Simulation summary

amorphous Si32.1Al8.5O23.7N35.6 by r2SCAN+rVV10 (remark: a learned potential made the glass) → specific heat capacity in the harmonic approximation at 500 K 0.969 J g⁻¹ K⁻¹, specific heat capacity in the harmonic approximation at 600 K 1.04 J g⁻¹ K⁻¹
Ge2BiSbSe5 (R3m) by DFT-HSE06 → calculated Eg^dir 0.335 eV
MoTe2 (P-6m2) by r2SCAN and r2SCAN+rVV10 → no 4.112, index of refraction for c-polarized light 2.280; vs experiment: MoTe2 (2H, P63/mmc): refractive index = 4.9 (single crystal, in the basal plane, 77 K, long-wavelength limit, n-type), refractive index = 3.3 (at 1550 nm, along c, spectroscopic ellipsometry)
C14 Al2Hf (P6_3/mmc, No. 194) by HSE06 + spin-orbit coupling → intrinsic S at 300 K -9 μV/K
monoclinic Ca2N2S (C2/c, No. 15) by r2SCAN and HSE06 → vibrational frequency with the highest IR intensity 246 1/cm, IR intensity of the most intense mode 609 km/mol, sum of infrared (IR) band intensities 2090 km/mol, largest ωLO among the polar modes 442 1/cm
Ge(100) on BeO(10-10) by r2SCAN+rVV10 → work of interfacial separation 0.69 J/m2, minimum atom–atom distance between film and substrate 2.10 Å, interface dipole (ID) 0.84 eV
tetragonal FeGe2NiY (I-4m2, No. 119) by DFT-r2SCAN → Y 4d projected DOS at the Fermi level (states/eV per Y atom) 0.61, Fe 3d projected DOS at the Fermi level (states/eV per Fe atom) 1.28, Ni 3d projected DOS at the Fermi level (states/eV per Ni atom) 0.53, Ge 4s projected DOS at the Fermi level (states/eV per Ge atom) 0.022, Ge 4p projected DOS at the Fermi level (states/eV per Ge atom) 0.20
rhombohedral AsAu3S3 (R3c, No. 161) by r2SCAN + spin-orbit coupling → thermoelectric power of the undoped crystal at 900 K with density-of-states scattering -960 μV/K
rhombohedral Mo2Nb3TaTi (R3m, No. 160), 1:1 superlattice by DFT-PBEsol → volume per atom 16.6 Å^3/atom
CuGeNO (Pmmn) by DFT-HSE06 → volume per atom 10.3 Å^3/atom
monoclinic Se2Te4V3 (C2/m, No. 12) by r2SCAN + spin-orbit coupling → κ (magnetic hardness) 3.30, upper bound on (BH)_max 11 kJ/m³, spin-only saturation magnetization μ₀M_s 0.24 T
Ti2CSe (P63/mmc) by DFT-r2SCAN → bare conduction-electron plasma energy Ep 2.70 eV, lowest of the three principal unscreened plasma energies 2.47 eV, lowest-energy plasmon 9.08 eV, total solar absorptance of an opaque surface 49 %, daylight transmission at 10 nm thickness 37 %, width of the hyperbolic region 0.00 eV
triclinic C2H18N8O8P2 (P-1, No. 2) by r2SCAN+rVV10 → elastic modulus c11 44.1 GPa, elastic modulus c12 17.8 GPa, elastic modulus c13 25.1 GPa, elastic modulus c22 28.6 GPa, elastic modulus c23 4.3 GPa, elastic modulus c33 52.4 GPa
monoclinic GaO6Sr2U (P2_1/c, No. 14) by r2SCAN+U → magnitude of ms(U) with SOC 0.83 μB
BiCd2O2(AsO4) (Cmc21), electrons by r2SCAN + spin-orbit coupling → Seebeck coefficient at 300 K and a carrier concentration of 1e+18 cm⁻³ -589 μV/K, Seebeck coefficient at 300 K and a carrier concentration of 1e+19 cm⁻³ -391 μV/K, Seebeck coefficient at 300 K and a carrier concentration of 1e+20 cm⁻³ -202 μV/K, Seebeck coefficient at 300 K and a carrier concentration of 1e+21 cm⁻³ -44 μV/K
Ga3B5N6Sb2 (Pm), on the lattice of Al3B5N6Sb2 by DFT (LDA) (remark: doubtful: a control may not isolate what it is meant to, or may not be quite as described) → D(E) averaged from about 0.4 eV below to about 0.4 eV above EF 0.131 states/eV per atom
Ru2Si, (010) surface slab, approximately 8 Å thick by vdW-DF2 → D(E) averaged from about 0.2 eV below to about 0.2 eV above EF 0.769 states/eV per atom
trigonal MnO6RhV (P-31c, No. 163) by r2SCAN+U → E_above_hull 86 meV/atom, ρ 5.92 g/cm3
orthorhombic CoIr5W2 (Amm2, No. 38) by DFT-r2SCAN → density of states at the Fermi level 0.60 per eV per atom
tetragonal Al2BaIn2 (P4/nmm, No. 129) by DFT-r2SCAN → colour parameter L* 82, color coordinate a* -1, colour coordinate b* -3, C* value in CIELAB color space 3
tetragonal Fe4NbSi2 (P4_2/mnm, No. 136) by DFT-r2SCAN → Drude plasma energy ħΩ_p 3.01 eV, r.m.s. Fermi speed 2.45 ×10⁵ m/s, ρ·λ 15.1 ×10⁻¹⁶ Ω m², plasma frequency along the direction where it is lowest 2.83 eV, largest principal value of ωp 3.34 eV, resistivity–mean free path product along the best axis 11.5 ×10⁻¹⁶ Ω m²
tetragonal CuMgScZr (P4mm, No. 99) by DFT-r2SCAN → maximum ρλ over the transport axes 18.4 ×10⁻¹⁶ Ω m², transport spin polarization -7 %
ZnS (P3m1) by DFT-PBEsol (remark: without LO-TO splitting) → maximum zone-center phonon frequency (no LO-TO splitting) 339 1/cm; vs experiment: ZnS (F-43m): highest zone-centre phonon = 277 cm⁻¹ (Raman scattering at room temperature)
NpBr3Cl (Pmma) by r2SCAN+rVV10 → electron effective mass along the b axis 6.0 m_0
monoclinic MoO6Sr4 (C2/c, No. 15) by r2SCAN+U → highest lattice vibrational frequency 610 1/cm, ⟨ωph⟩ 269 1/cm, Debye temperature from the first moment of the phonon density of states 517 K, largest phonon band gap 24 1/cm, ZPE 50.1 meV/atom, specific heat at constant volume at 298 K 0.430 J g⁻¹ K⁻¹
triclinic C20H16FeN6O10 (P-1, No. 2) by r2SCAN+rVV10 → saturation magnetization 0.095 T
orthorhombic Cs2Ni3Se4 (Fmmm, No. 69) by HSE06 + spin-orbit coupling → intrinsic σ/τ along the a axis at 900 K 0.00015 ×10¹⁸ per Ω m s, σbb/τ at zero doping and T = 900 K 0.00013 ×10¹⁸ per Ω m s, c-axis electrical conductivity per relaxation time σ/τ of the undoped material at 900 K 2.3e-05 ×10¹⁸ per Ω m s
monoclinic AlO4Ta (P2_1/c, No. 14) by DFT-r2SCAN → dE_g/dP 2.5 meV/GPa, calculated ∂Eg/∂(ln V) -0.59 eV, calculated logarithmic volume derivative of the minimum direct bandgap -0.59 eV, bulk modulus of elasticity 232 GPa
Gd4GeO8 (Pnma) by DFT-r2SCAN → elastic modulus c11 117 GPa, elastic modulus c12 88.5 GPa, elastic modulus c13 107 GPa, elastic modulus c22 222 GPa, elastic modulus c23 93.9 GPa, elastic modulus c33 265 GPa
orthorhombic AsK2Li4Sb (Pmm2, No. 25) by HISS → min. optical phonon freq. at Γ (imag. as negative) 64.46 1/cm
orthorhombic In4RuSr (Cmcm, No. 63) by DFT-r2SCAN → Drude plasma energy ħΩ_p 3.97 eV, r.m.s. Fermi speed 4.65 ×10⁵ m/s, ρ·λ 15.6 ×10⁻¹⁶ Ω m², plasma frequency along the direction where it is lowest 3.41 eV, largest principal value of ωp 4.68 eV, resistivity–mean free path product along the best axis 11.3 ×10⁻¹⁶ Ω m²
trigonal CoH6RbZn (P312, No. 149) by DFT-r2SCAN → splitting of the top two valence bands 0.00 eV